First-principles data

DFT (r2SCAN) run on Nb2NiSn (P4/mmm) finished: ρλ along the worst axis = 18.6 ×10⁻¹⁶ Ω m²
DFT (r2SCAN) run on Hf12Si13 (Pmmn) finished: G = 103 GPa, E = 253 GPa
DFT (r2SCAN) run on Ca3N6PuTh2 (C2/m) finished: nearest-neighbour bond length d(Pu–N) = 2.39 Å, nearest-neighbour bond length d(Th–N) = 2.47 Å, nearest-neighbour bond length d(Ca–N) = 2.57 Å
hybrid DFT (HSE06) run on VW (Fd-3m), biaxially strained by +1.5% in the (111) plane finished: lowest ω_opt(Γ) (< 0 if imaginary) = 192.0 cm⁻¹
WC run on (100) zinc diphosphide surface (Pna2_1), 4.6-Å-thick slab finished: calculated bandgap energy = 1.6 eV [experiment: bulk ZnP2 (P43212): band gap = 2.1 eV (single crystal, indirect gap)]
DFT (r2SCAN) run on Fe5VZr4 (P4/mmm) finished: Zr 4d orbital occupancy per atom = 3.2, mean energy of the filled zirconium 4d states measured from the Fermi level = -2.09 eV, V 3d orbital occupancy per atom = 3.9, mean energy of the filled vanadium 3d states measured from the Fermi level = -2.11 eV, Fe 3d orbital occupancy per atom = 6.8, mean energy of the filled iron 3d states measured from the Fermi level = -2.03 eV
DFT (r2SCAN) run on As2Cd4Se3Sn (I-4m2) finished: net magnetic moment μ = 0.0 Bohr magnetons per atom
r2SCAN+rVV10 run on Te5Ti (Cm) finished: formation enthalpy = -0.4 eV per atom